First-principles data

AuNdSb in P63/mmc, #194 by r²SCAN => mean atomic volume 25.9 Å^3/atom; vs experiment: volume = 24.94 Å³/atom (295 K, diffraction)
SbSe6Te2 in C2/m, #12 by r2SCAN+rVV10 => C44 12.1 GPa, C55 19.2 GPa, C66 17.5 GPa, C15 8.4 GPa, C25 5.9 GPa, C35 12.9 GPa